DFT results

| Compound | Symmetry | Case | Functional | Remark | Result | expt. |
|---|---|---|---|---|---|---|
| monoclinic Ho2LuO6Sc | #12 | - | the learned potential PET-OMat, at its own relaxed structure and not DFT's | - | volume in a learned potential, at its own relaxed structure 12.51 Å³ per atom; formation energy in a learned potential, at its own relaxed structures -3.529 eV per atom; energy above rivals in a learned potential, at its own relaxed structures 96 meV per atom | - |
| orthorhombic HfNTi | #31 | neutral hafnium antisite on the titanium site (Hf_Ti), 24-atom supercell, referenced to the pure elements | PBE | - | formation energy 0.20 eV | - |
| monoclinic GaHfMo8 | #12 | treated as non-magnetic | r²SCAN | - | density 10.57 g/cm³; cohesive energy 5.46 eV/atom; states at Fermi level 0.736 per eV per atom | - |
| orthorhombic HfO8Sn3 | #65 | - | PBE | - | lowest optical phonon at the zone centre (negative if imaginary) 99.11 cm⁻¹ | - |
| tetragonal Al4CuSb3Te2 | #119 | - | DD-r²SCANH with spin-orbit coupling | - | excess of the least direct gap over the band gap by DD-r2SCANH 0.00 eV | - |
| trigonal ordered In0.75Ga0.25S | #156 | lattice parameters set to In3GaSe4 values | HSE06@PBE | - | calculated band gap 0.99 eV | - |
| monoclinic Hf3S6Y | #12 | - | r²SCAN | - | calculated band gap 0.00 eV | - |
| cubic Al2CoCu | #225 | - | PBEsol | - | bulk modulus 162 GPa | - |
| rhombohedral BaBr6Th | #148 | - | HSE06 | - | calculated least direct gap 5.49 eV | - |
| HfZrTi2O8 | C222 | - | PBE | doubtful | mean electron effective mass 0.81 electron masses | - |
| rhombohedral Bi2Te3 (dibismuth tritelluride) | #166 | two-dimensional structure, 2L | PET-OMat-S+D3(BJ) (machine-learned potential) | - | cleavage energy 0.42 J/m² | - |
| rhombohedral PbRaSe2 | #166 | - | r²SCANh | - | formation energy -1.45 eV per atom | - |
| rhombohedral LiAsF6 (lithium hexafluoroarsenate(V)) | #148 | - | PBEsol | - | shear modulus (Hill average) 17.66 GPa; Young's modulus (Hill average) 40.15 GPa; elastic constant C11 35.12 GPa; elastic constant C12 -1.26 GPa; elastic constant C13 14.10 GPa | - |
| cubic Cu2MgO4 | #227 | - | r²SCAN+rVV10 | - | largest atomic moment 1.05 μB; magnetisation 0.66 T; lead of parallel spins over the best other order 8 meV per magnetic atom | - |
| monoclinic Ag2BiInS4 | #10 | - | r²SCAN | - | formation energy -0.41 eV per atom | - |
| CaPtO3 | Cmcm | - | r²SCAN | - | formation energy -1.80 eV per atom | - |
| Heusler PbPd2Sc | - | - | r²SCAN | - | shear modulus 27 GPa; Young's modulus 77 GPa | - |
| tetragonal AlCoCu2 | #99 | - | PBEsol | without LO-TO splitting | highest zone-center phonon frequency 339 cm⁻¹ | - |
| orthorhombic CsMgSScSe2 | #63 | - | r²SCAN+rVV10 | - | calculated least direct gap 2.41 eV | - |
| B2 RuZr | - | biaxially strained by +3% in the (001) plane | PBE | - | density of states within about 0.2 eV of the Fermi level 0.343 states/eV per atom; Drude plasma energy (mean over directions) 4.427 eV; Drude plasma energy (in the basal plane) 4.376 eV; Drude plasma energy (along c) 4.526 eV; resistivity times mean free path, ρλ (mean over directions) 17.61 10⁻¹⁶ Ω m²; resistivity times mean free path, ρλ (in the basal plane) 17.43 10⁻¹⁶ Ω m² | - |
| hexagonal hafnium diboride | - | -0.8% uniaxial deformation along [0001] | PBEsol | - | resistivity at 300 K 4.6 μΩ cm | unstrained HfB2 (P6/mmm): resistivity 10 μΩ cm |
| trigonal H6LiMnSr2 | #164 | - | r²SCAN+rVV10 | - | density 3.90 g/cm³; energy above competing phases 26 meV/atom; cohesive energy 2.81 eV/atom | - |
| hexagonal SrF2 (strontium difluoride) | #189 | - | r²SCAN0 | - | net magnetic moment 0.00 μB per atom | - |
| Ni3O | P6322 | - | r²SCAN | doubtful; without LO-TO splitting | highest zone-center phonon frequency 308 cm⁻¹ | - |
| tetragonal Ba2SiSr | #82 | - | r²SCAN | - | net magnetic moment 0.37 μB per atom | - |
| tetragonal Ni2Se2Tl | #139 | - | r²SCAN | - | volume 20.2 Å³ per atom | volume 20.04 Å³/atom (diffraction) |
| Ba2UHfO6 | Fm-3m | - | r²SCAN | - | largest atomic moment 1.62 μB; magnetisation 0.14 T; lead of parallel spins over the best other order 0.0 meV per magnetic atom | - |
| tetragonal H4O4Si | #82 | - | r²SCAN+rVV10 | - | density 1.81 g/cm³; cohesive energy 4.52 eV/atom | - |
| tetragonal caesium tin bromide | - | - | r²SCAN+rVV10 | - | volume 38.0 Å³ per atom | - |
| triclinic HfO6SbY | #2 | - | PBEsol | - | formation energy -2.82 eV per atom | - |
| cubic AlGe2Nb12Te | #202 | - | r²SCAN with the coupling to phonons | - | Sommerfeld coefficient γ in r2SCAN 134.44 mJ/(mol K²) | - |
| Li4Zn3Ge | P-4m2 | wavelength: 633, thickness: 10 | PBEsol, for the best-conducting or the mean polarisation | above a zero of ε1 at 1.99 eV that is too damped to count | energy of the lowest plasmon for the best-conducting or the mean polarisation 12.36 eV | - |